Calculated properties

When Ag2 Cd1 Ge1 S3 Se1 (No. 8) is calculated with r2SCAN+rVV10, the V/N is 23.4 A^3/atom.
When Bi2 La1 Y1 (No. 12) is calculated with DFT-PBEsol, the V/N is 32.7 A^3/atom.
When BaCdAsF (P4/nmm) is calculated with DFT-PBEsol, the V/N is 22.7 A^3/atom.
When Au1 Ti1 W1 (No. 164) is calculated with DFT (LDA), the V/N is 15.7 A^3/atom.
We ran BEEF-vdW on NbZn2Ga (P4/mmm) (-2.25% uniaxial strain along [100]) and found that its V/N is 15.4 A^3/atom.
When Bi1 Ca4 N1 Te1 (No. 63) is calculated with PET-OMAD-S (machine-learned potential), the V/N is 25.8 A^3/atom.
When C1 Mg1 Ru1 Y2 (No. 123) is calculated with DFT-r2SCAN, the V/N is 19.9 A^3/atom.
We ran BEEF-vdW on Lu1 O4 W1 (No. 13) (+2.4% isotropic strain within the (010) plane) and found that its V/N is 12.7 A^3/atom.
We ran HISS on Al6 Co2 Ni1 Rh3 (No. 71) and found that its V/N is 12.2 A^3/atom.
When Hf3 O8 Si1 (No. 121) is calculated with DFT-r2SCAN, the V/N is 10.6 A^3/atom.
We ran r2SCAN+U on Hf1 O6 V2 (No. 136) and found that its V/N is 10.7 A^3/atom.
When In1 Pd9 Sn2 (No. 164) is calculated with PET-OMat-S (machine-learned potential), the V/N is 16.5 A^3/atom.
When Bi4 S1 Se1 Te4 (No. 10) is calculated with r2SCAN+D4, the V/N is 32.7 A^3/atom.
We ran DFT-HSE06 on Ag2 Ba1 P4 (No. 70) and found that its V/N is 23.2 A^3/atom.
We ran DFT-r2SCAN on P2 Ru3 Ta1 (No. 26) and found that its V/N is 13.6 A^3/atom.
When K3SmAs2S8 (C2/c) is calculated with optB86b-vdW, the V/N is 27.0 A^3/atom. In the lab, it shows a volume of 27.49 Å³/atom (220 K, diffraction).
When Na2 O9 Ti4 (No. 12) is calculated with DFT-r2SCAN, the V/N is 12.3 A^3/atom.
When As2 Bi1 K4 Mg4 Sb1 (No. 107) is calculated with PET-MAD-S 1.6 (machine-learned potential), the V/N is 29.5 A^3/atom.
We ran MACE-MPA-0 (machine-learned potential) on C2 Hf4 Se1 Te1 (No. 160) (superlattice with a 1 + 1 repeat) and found that its V/N is 16.6 A^3/atom.
When Au1 Co1 Cu1 Ni2 (No. 31) (superlattice with a 2 + 2 repeat) is calculated with MACE-MPA-0 (machine-learned potential), the V/N is 12.7 A^3/atom.
We ran DFT-r2SCAN on Cu2 In1 Mg1 (No. 194) and found that its V/N is 16.5 A^3/atom.
We ran DFT-r2SCAN on CsCl-type LaIn (Pm-3m) and found that its V/N is 31.0 A^3/atom.
We ran r2SCAN+rVV10 on Na3 Np2 Pa1 Te6 (No. 12) and found that its V/N is 32.3 A^3/atom.
We ran DFT-r2SCAN on perovskite InCrO3 and found that its V/N is 10.5 A^3/atom.